First-principles data

r²SCAN run on Mg4CdS5 (space group P3m1) finished: static dielectric constant = 7
PBEsol run on BaPBiO6 (space group P312), on the lattice of BaVBiO6 (remark: doubtful) finished: static dielectric constant = 16
r²SCAN run on K2ZnO2 (space group Ibam) finished: static dielectric constant = 12
r2SCAN+U and HSE06 run on NaUO3 (space group Pnma) finished: static dielectric constant = 17
r²SCAN run on NASICON-type LiTi2(PO4)3 finished: static dielectric constant = 15
r²SCAN run on HgBeS2 (space group I-42d) finished: static dielectric constant = 15
r2SCAN and HSE06 run on Ba2ZnIrO6 (space group Fm-3m) finished: static dielectric constant = 26
PBEsol run on K2ZrF4Br2 (space group I4/mmm) finished: static dielectric constant = 6
r²SCAN run on InSb(P2O7)2 (space group Pna2_1) finished: static dielectric constant = 6
PBEsol run on Na3TaSeS3 (space group Cm) finished: static dielectric constant = 6
HSEsol run on CaFeSi2O6 (space group C2/c) finished: static dielectric constant = 9 [measured: static permittivity = 9 (hedenbergite)]
r²SCAN run on Cs2CaCd2S4 (space group C2/m), in the unit cell of Cs2CaCd2Se4 finished: static dielectric constant = 14
PBEsol run on BeCdO2 (space group I-42d), at 3 GPa finished: static dielectric constant = 11
PBEsol run on CsNa2SbSe4 (space group I-42m) finished: static dielectric constant = 8
r2SCAN+U and HSE06 run on BaDy2NiO5 (space group Immm) finished: static dielectric constant = 21
r2SCAN+D3(BJ)-ATM run on Zn2AlGa3O8 (space group R-3m) finished: static dielectric constant = 10
r²SCAN run on BiInO3 (space group R3c) finished: static dielectric constant = 31 [measured: BiInO3 (Pnma): static permittivity = 45 (film, impedance analyser)]
r2SCAN and HSE06 run on NaPr2OsO6 (space group P2_1/c) finished: static dielectric constant = 16
r2SCANh run on Cu2CdSiS4 (space group I-42m) finished: static dielectric constant = 9
r2SCAN and r2SCAN+rVV10 run on PdSiS3 (space group C2/m) finished: static dielectric constant = 8
r²SCAN run on Hf2Pd2GaSb (space group I-42d) finished: static dielectric constant = 22
B3LYP run on spinel MnFe2O4 (space group Fd-3m) finished: static dielectric constant = 24 [measured: static permittivity = 15 (jacobsite, mineral, radio to microwave frequency)]
r²SCAN run on GaSb3(PO4)6 (space group R3) finished: static dielectric constant = 6
r²SCAN run on BaBe2(BO3)2 (space group Fddd) finished: static dielectric constant = 9
r2SCAN+U and HSE06 run on La2MgFeO6 (space group C2/m) finished: static dielectric constant = 27
r²SCAN run on monoclinic LaS2 finished: static dielectric constant = 19
r²SCAN run on Ag3AsO4 (space group C2/c) finished: static dielectric constant = 10
r²SCAN run on Cu2ZnGeSe2S2 (space group Fmm2) finished: static dielectric constant = 12
r2SCAN+U and HSE06 run on SrMoF5 (space group C2/c) finished: static dielectric constant = 5
r²SCAN run on Cs2PbZn2Se4 (space group C2/m) finished: static dielectric constant = 17
r²SCAN run on LaY3S6 (space group P21/m) finished: static dielectric constant = 16
r²SCAN run on CsHSeO4 (space group P2_1/c) finished: static dielectric constant = 6